| Formula | Space group | Case | Functional | Remark | Result | observed |
|---|---|---|---|---|---|---|
| ordered Hf₀.₅Zr₀.₅O₂ | Pc | tantalum-on-hafnium substitution complexed with a hafnium vacancy, alloy in an ordered configuration | PBE0 | Ta_Hf–v_Hf(-4) may not be converged; v_Hf can rearrange into a lower defect | binding energy Eb (Ta_Hf[0] + V_Hf[-4] -> (Ta_Hf-V_Hf)[-4], positive if bound) 0.19 eV | - |
| AlV4S8 | F-43m | - | DFT (r2SCAN) | - | average Al Bader charge 2.33 e; average V Bader charge 1.50 e; average S Bader charge -1.04 e | - |
| vacancy-ordered double perovskite Cs₂TeBr₆ | - | neutral bromine vacancy, supercell of 36 atoms | DFT-PBEsol | - | net μ_spin per cell 1 μB; highest spin magnetic moment among all atomic sites 0.345 μB | - |
| CaLaAg₂ | Fm-3m | - | DFT (r2SCAN) | - | Ca 3d contribution to N(EF) in states per eV per Ca atom 0.49; La 5d contribution to N(EF) in states per eV per La atom 1.36; La 4f contribution to N(EF) in states per eV per La atom 0.16; Ag 4d contribution to N(EF) in states per eV per Ag atom 0.051 | - |
| hexagonal K3Bi | P63/mmc | at 2 GPa | DFT-PBEsol | - | volume per atom 38.7 Å³ per atom | K3Bi (P63/mmc) at ambient pressure: volume = 45.17 Å³/atom (diffraction) |
| Ag₂AuF₆ | C2/c | - | hybrid DFT (HSE06) | - | calculated energy band gap 0.00 eV | - |
| Hf₂Ru₅SiB₂ | P4/mbm | - | DFT (r2SCAN) | - | bare conduction-electron plasma energy Ep 3.45 eV; unscreened plasma energy (minimum over polarisation directions) 2.21 eV; lowest plasmon energy ħω_pl 22.82 eV; αs (opaque sample) 52 %; fraction of daylight transmitted by a 10-nm-thick film 25 %; width of the hyperbolic region 0.00 eV | - |
| In₅GaP₅As | P3m1 | - | DFT (r2SCAN) | - | softest optical mode frequency at q = 0 (negative if unstable) 33.73 cm⁻¹ | - |